First-principles data

| Formula | Space group | System | Method | Result | experiment |
|---|---|---|---|---|---|
| monoclinic Pt2SnO6 | C2/m, monoclinic | - | HSE06 | calculated least direct gap 2.41 eV; density 8.37 g/cm³; energy above competing phases 42 meV/atom | - |
| monoclinic Na2AgNiO4 | P2/m, monoclinic | - | HSE06 | calculated least direct gap 1.92 eV | - |
| alpha-NaAlO2 | R-3m | - | r2SCAN | calculated least direct gap 5.91 eV | - |
| orthorhombic La2ThSi6CN10 | Cmm2, orthorhombic | - | HSE06 | calculated least direct gap 2.87 eV | - |
| Sb2O(SO4)2 | P41212 | - | r2SCAN | calculated least direct gap 4.97 eV; calculated band gap with spin-orbit coupling 4.65 eV | - |
| orthorhombic BaB2Se6 | Cmce, orthorhombic | - | HSE06 | calculated least direct gap 2.71 eV; calculated band gap with spin-orbit coupling 2.70 eV | - |
| monoclinic C18H7F5 | C2/c, monoclinic | - | r²SCAN+rVV10 | calculated least direct gap 1.98 eV | - |
| tetragonal KCuF3 | I4/mcm, tetragonal | - | r2SCAN | calculated least direct gap 1.35 eV | - |
| Sc4N3H3 | C2/m | - | HSE06 | calculated least direct gap 0.91 eV | - |
| trigonal TlAs3O8 | P-3, trigonal | - | HSE06 | calculated least direct gap 4.94 eV; density 5.08 g/cm³; energy above competing phases -2 meV/atom | - |
| triclinic TlMoHCl6 | P1, triclinic | - | HSE06 | calculated least direct gap 1.78 eV | - |
| tetragonal Mg3BN3 | P4/mmm, tetragonal | - | HSE06 | calculated least direct gap 1.60 eV; density 2.80 g/cm³; energy above competing phases 91 meV/atom | Mg3BN3 (hexagonal, Mg3BN3(I), low-pressure phase, P63/mmc): density 2.4 g/cm³ (calculated from lattice parameters) |
| orthorhombic La3ScO6 | Cmc21, orthorhombic | spin-unpolarized | r²SCAN+U | calculated least direct gap 4.40 eV | - |
| monoclinic KLiV2O6 | C2/c, monoclinic | - | HSE06 | calculated least direct gap 4.63 eV; calculated band gap with spin-orbit coupling 4.57 eV | - |
| Ba3InSb3 | Pnma | - | r²SCAN+rVV10 | calculated least direct gap 0.40 eV; calculated band gap with spin-orbit coupling 0.26 eV | - |
| orthorhombic YAlN2 | Pna21, orthorhombic | - | HSE06 | calculated least direct gap 3.59 eV | - |
| triclinic C12H17FN2O3 | P-1, triclinic | - | HSE06 | calculated least direct gap 4.06 eV; calculated band gap with spin-orbit coupling 4.06 eV | - |
| orthorhombic InBr | Cmcm, orthorhombic | - | HSE06 | calculated least direct gap 1.68 eV; calculated band gap with spin-orbit coupling 1.18 eV | smallest direct gap 2.33 eV (2 K, polarised reflection), band gap 2.13 eV (an indirect exciton gap, at 2 K, by wavelength-modulated absorption, on a single crystal) |
| C14H15N3O3 | P-1 | - | HSE06 | calculated least direct gap 3.12 eV; calculated band gap with spin-orbit coupling 3.12 eV | - |
| monoclinic Ni13Fe2O16 | C2/m, monoclinic | - | HSE06 | calculated least direct gap 2.93 eV; density 6.48 g/cm³; energy above competing phases 38 meV/atom | - |
| monoclinic Cs4FeWO8 | P21/m, monoclinic | - | r²SCAN+U | calculated least direct gap 2.31 eV | - |
| rhombohedral CaNiPd3O8 | R-3m, rhombohedral | - | HSE06 | calculated least direct gap 2.92 eV | - |
| cubic MgMo2O4 | Fd-3m, cubic | - | r2SCAN | calculated least direct gap 1.44 eV | - |
| rhombohedral Ga2Cr3O12 | R-3, rhombohedral | - | HSE06 | calculated least direct gap 3.70 eV | - |